{"formula": "Zn2TiGe", "sg": "P4/mmm, tetragonal", "xc": "r2SCAN+SOC", "mean atomic volume [Å³ per atom]": 14.7}
{"formula": "SnHfMg2O6", "sg": "R3, rhombohedral", "xc": "DFT-r2SCAN", "spontaneous polarisation [μC/cm2]": 76.2, "upper bound on the polarization switching barrier [meV per atom]": 88.5, "upper bound to the double-well depth of the polar distortion [meV per atom]": 41.0, "upper bound on the ideal switching field [MV/cm]": 59.9, "energy of the nonpolar reference structure relative to the polar phase [meV per atom]": 41.0}
{"formula": "AuAgTl2Te2", "sg": "P-6m2, hexagonal", "xc": "DFT-HSE06", "calculated energy gap including spin-orbit interaction [eV]": 0.13}
{"formula": "Cu2RhBr6", "sg": "C2/m", "xc": "r2SCAN+U+rVV10", "3d-projected local density of states at the Fermi level per eV per copper atom": 1.10, "4d-projected local density of states at the Fermi level per eV per rhodium atom": 0.17, "4p-projected local density of states at the Fermi level per eV per bromine atom": 0.35}
{"formula": "CoZrMg2", "sg": "P4mm, tetragonal", "xc": "DFT-r2SCAN", "⟨q_Bader⟩(Mg) [e]": 0.82, "⟨q_Bader⟩(Zr) [e]": 0.63, "⟨q_Bader⟩(Co) [e]": -2.28}
{"formula": "AlMn3Hf2(0001) slab", "sg": "R-3m, rhombohedral", "xc": "DFT-r2SCAN", "surface energy γ [J/m^2]": 2.39}
{"formula": "SnZrO4", "sg": "Cmmm, orthorhombic", "case": "temperature: 300, grain: 20", "xc": "DFT-r2SCAN", "lattice thermal conductivity along the most conductive direction at 300 K (BTE, r2SCAN) [W m-1 K-1]": 30.27, "isotope-pure κph at T = 300 K, averaged over directions (BTE, r2SCAN) [W m-1 K-1]": 22.93, "4-phonon to total scattering rate ratio for heat-carrying modes (phonon BTE, r2SCAN, 300 K) [%]": 4.4, "phonon MFP at 50% of cumulative κL at 300 K from the Boltzmann transport equation with r2SCAN [nm]": 52.6, "aa component of the lattice thermal conductivity tensor at 300 K (BTE with r2SCAN force constants) [W m-1 K-1]": 18.57, "BTE-calculated b-direction phonon thermal conductivity κph at 300 K in r2SCAN [W m-1 K-1]": 18.20}
{"formula": "Mo3N2Cl11", "sg": "Pca21, orthorhombic", "xc": "DFT-HSE06", "magnitude of the largest Mo magnetic moment within atomic spheres [Bohr magnetons]": 0.54}
{"formula": "Mn2Ba3O6", "sg": "I4/mmm, tetragonal", "xc": "r2SCAN+U", "bulk modulus [GPa]": 104}
{"formula": "AuRh3Ca2", "sg": "R-3m, rhombohedral", "xc": "DFT-r2SCAN", "density of states at the Fermi energy [per eV per atom]": 0.59}
{"formula": "Ga2Pd2MgY", "sg": "P-3m1, trigonal", "xc": "DFT-r2SCAN", "remark": "metallic, and in good metals electrons carry most of the heat", "bulk modulus divided by modulus of rigidity": 2.95, "speed of longitudinal sound waves [km s⁻¹]": 4.51, "S-wave velocity VS [km s⁻¹]": 2.18, "average sound velocity [km s⁻¹]": 2.45, "ΘD [K]": 277, "κL,min [W m-1 K-1]": 0.71}
{"formula": "MnAgLiI4", "sg": "I-4, tetragonal", "xc": "DFT-HSE06", "calculated min. direct gap [eV]": 3.81, "calculated energy gap including spin-orbit interaction [eV]": 3.54}
{"formula": "CuAu", "sg": "Pm-3m, cubic", "case": "+1.2% biaxial strain in the (001) plane", "xc": "EAM (force field)", "mean atomic volume [Å³ per atom]": 14.5, "observed": "unstrained CuAu (P4/mmm): volume 14.39 Å³/atom (diffraction)"}
{"formula": "Ni5Co", "sg": "P4/mmm, tetragonal", "case": "+1.5% biaxial strain in the (001) plane, other dimensions held", "xc": "optB86b-vdW", "net magnetization [μB/atom]": 0.78}
{"formula": "La6Sb3TeSe2", "sg": "C2/m, monoclinic", "xc": "r2SCAN+rVV10", "elastic stiffness C44 [GPa]": 67.3, "elastic stiffness C55 [GPa]": 27.2, "elastic stiffness C66 [GPa]": 23.8, "elastic stiffness C15 [GPa]": 20.8, "elastic stiffness C25 [GPa]": -10.3, "elastic stiffness C35 [GPa]": -8.0}
{"formula": "α-germanium(II) selenide", "xc": "r2SCAN+rVV10", "centroid of the Ge-projected phonon DOS [cm-1]": 132, "centroid of the Se-projected phonon DOS [cm-1]": 136}